Calculations on CrSnRuO6 (space group P42nm) with r2SCAN+U yield a phonon band centre of 396 cm^-1, a T_D derived from the average phonon frequency of 759 K, a width of the largest phonon bandgap of 51 cm^-1, a ZPVE of 73.6 meV atom⁻¹ and a specific isochoric heat capacity c_v at T = 298 K of 0.446 J g⁻¹ K⁻¹. Calculations on Ca5Al3 (space group I4/mcm) with r²SCAN yield an average net Bader charge per Ca atom of 1.28 e and an average net Bader charge per Al atom of -2.13 e. With PET-OMAD-S (machine-learned potential), we obtain for CaRuN (space group P4_2/mmc) a K_0 of 122 GPa. In the lab, SiC (R3m) shows a volume of 10.33 Å³/atom (diffraction). With r²SCAN, we obtain for silicon carbide (SiC) (space group I2_12_12_1) a volume of 11 Å^3/atom. Calculations on the ScAlNb2N4 (10-11) surface (space group P-3m1) with r²SCAN yield a surface energy σ of 2.4 J m-2. With r2SCAN+U, we obtain for CsCoF3 (space group C2/m) (at 300 K) a third-order anharmonic force in classically sampled thermal configurations as a percent of the harmonic force of 27, a percent of heat-carrying phonon scattering due to four-phonon processes of 9 and an off-diagonal contribution to lattice thermal conductivity in percent of 16. Calculations on tetragonal Ba2CaWO6 (112)/cubic InP (110) with r2SCAN+rVV10 with HSE06 band edges yield a VBO (Ba2CaWO6 relative to InP) of -2.67 eV and a CBO (Ba2CaWO6 relative to InP) of 0.195 eV. Calculations on Li3USn2S6 (space group C2/m) with HSE06 yield a theoretical minimum direct band gap of 1.56 eV. Calculations on RbCeCdS3 (space group Cmcm) with r2SCAN+rVV10 yield a net magnetization of 0.0 μB/atom. With r2SCAN+rVV10 with HSE06 band edges, we obtain for Fe on K's site in K3BAs2 (space group C2/c) (site 8f at 0.2 0.45 0.98, in the growth that favours it most) a defect formation energy of the +2 charge state for E_F at the valence band edge of 2.98 eV, a defect formation energy of the +1 charge state for E_F at the valence band edge of 2.68 eV, a defect formation energy of the 0 charge state for E_F at the valence band edge of 3.09 eV and a defect formation energy of the -1 charge state for E_F at the valence band edge of 4.90 eV. Calculations on Nb14IrPd (space group Cmmm) with r²SCAN yield a DOS(E_F) of 0.91 per eV per atom. With r²SCAN, we obtain for Au5InSi (space group P4/mmm) a principal component of the electric field gradient at the indium site of -3.40 ×10²¹ V/m², an EFG asymmetry parameter η at the In site of 0.00, a magnitude of the In quadrupole coupling constant of 63.5 MHz, a highest-frequency In NQR line of 10.6 MHz, a principal component of the electric field gradient at the silicon site of 2.38 ×10²¹ V/m² and an EFG asymmetry parameter η at the Si site of 0.00. Calculations on UPb2 (space group Cmmm) with LDA yield a net magnetization of 0.8 μB/atom. With PBEsol, we obtain for Zn3S2Te (space group P6_3mc) (remark: doubtful: the gap is so narrow that the bands may be inverted) a harmonic mean of the directional hole effective masses of 0.283 m_0. Calculations on LaCuO3 (space group Pm-3m) with r²SCAN (remark: The state that began with all its spins parallel has lost its moments, and lies 52 meV per spin above this order in r2SCAN, which is far less than parallel spins do in the model. So its spins don't follow the model, and none of these values can be relied on) yield a Néel temperature of 646 K, a T_MF of 857 K, a Curie–Weiss temperature of -875 K, a spin-wave bandwidth of 520 meV and a fastest spin-wave speed of 190 km/s. Calculations on NiSi2/GaN (000-1) with r2SCAN with HSE06 band edges (remark: this method failed its lab check) yield an n-type SBH of -0.09 eV and a p-type SBH of 3.24 eV. With r²SCAN, we obtain for SrTaAsO6 (space group P312) a per-atom electron population of the occupied Ta(5d) states of 2.3, a mean energy of the filled tantalum 5d states measured from the valence band edge of -3.22 eV, a per-atom electron population of the occupied As(4s) states of 0.6, a mean energy of the filled arsenic 4s states measured from the valence band edge of -8.50 eV, a per-atom electron population of the occupied As(4p) states of 1.1 and a mean energy of the filled arsenic 4p states measured from the valence band edge of -4.95 eV. With r²SCAN, we obtain for NaVWO6 (space group Cm) a magnitude of the V quadrupole coupling constant of 5.19 MHz, a highest-frequency V NQR line of 1.10 MHz, a principal component of the electric field gradient at the tungsten site of -15.9 ×10²¹ V/m² and an EFG asymmetry parameter η at the W site of 0.71. Calculations on Bi2Sn2O5 (space group P2_1) with r2SCAN+rVV10 yield a volume of 17 Å^3/atom. With r2SCAN+rVV10, we obtain for C14H11Br2N3O2 (space group P-1) a density-of-states mass of conduction electrons of 13 m_0, an effective conduction band density of states (300 K) of 1.2e+21 per cm³, an E_CB2 − E_CB1 of 0.03 eV, a m_h* (DOS) of 16 m_0, a valence band effective density of states N_v at 300 K of 1.5e+21 per cm³ and an energy separation between the two highest valence bands of 0.18 eV. With MACE-MPA-0 (machine-learned potential), we obtain for Sc8CdAg3 (space group C2/m) an aggregate shear-wave velocity V_S of 2.332 km/s and a Debye temperature Θ_D from the average sound velocity of 273.8 K. Experimentally, unstrained NbIr (L1_0, P4/mmm) has a density of 15.2 g/cm³. Experimentally, unstrained NbIr (P4/mmm) has a = 2.848, c = 3.859 Å (diffraction). Calculations on L10 NbIr (-0.5% uniaxial strain along [100]) with r²SCAN yield a c-axis lattice parameter of 3.877 Å, a mass per unit volume of 14.98 g/cc, a mean nearest-neighbour (NN) spacing of 2.799 Å, a minimum distance from Ir to its nearest neighbors of 2.799 Å, a distance from iridium to the furthest atom in its first coordination sphere of 2.864 Å and an average transverse strain of 0.130 %. Calculations on copper(I) hexafluoroantimonate (CuSbF6) (space group Fm-3m) with r²SCAN yield an elastic stiffness constant C11 of 104 GPa, an elastic stiffness constant C12 of 40.2 GPa and an elastic stiffness constant C44 of 10.2 GPa. With HSE06, we obtain for Na2BiPuO6 (space group R3) a theoretical band gap of 1.8 eV. With r2SCAN with HSE06 band edges, we obtain for Sr_{Ag} in AgZnPS4 (space group Pna2_1) (in the growth that favours it most) a defect formation energy of the +1 charge state for E_F at the valence band edge of 0.39 eV, a defect formation energy of the 0 charge state for E_F at the valence band edge of 2.98 eV and a defect formation energy of the -1 charge state for E_F at the valence band edge of 5.28 eV. Calculations on Na2ZnO2 (space group P2_1/c) with r²SCAN yield an rms vibrational amplitude of sodium along a single axis at T = 0 K of 0.065 Å, an rms vibrational amplitude of zinc along a single axis at T = 0 K of 0.043 Å and an rms vibrational amplitude of oxygen along a single axis at T = 0 K of 0.061 Å. With r2SCAN+rVV10, we obtain for C10H10N2S6 (space group P-1) a ΔE_hull of 194 meV atom⁻¹, an E_coh of 4.58 eV/atom and a mass per unit volume of 1.72 g/cc. Calculations on KCr3Te3 (space group P6_3/m) with r²SCAN yield an average QTAIM atomic volume of K of 22.4 Å³, an average QTAIM atomic volume of Cr of 14.4 Å³ and an average QTAIM atomic volume of Te of 42.2 Å³. Calculations on Fe5Ni6Al (space group Immm) (+0.75% uniaxial strain along [001]) with PBEsol yield a net magnetization of 1.3 μB/atom. With r²SCAN, we obtain for V_{O}× in quadruple perovskite NdCu3Ru4O12 (O-rich) an energy of formation of 3.6 eV. With r²SCAN, we obtain for MgIrO4 (space group Pnc2) (at 600 K) a median speed of the phonons responsible for heat conduction along the hardest heat-flow direction of 2.3 km/s and a median relaxation time τ of the heat carriers in the most thermally resistive direction of 13 ps. With r2SCAN+U, we obtain for Fe2Nb2O7 (space group C2/m) an electron effective mass of 2.30 m_0.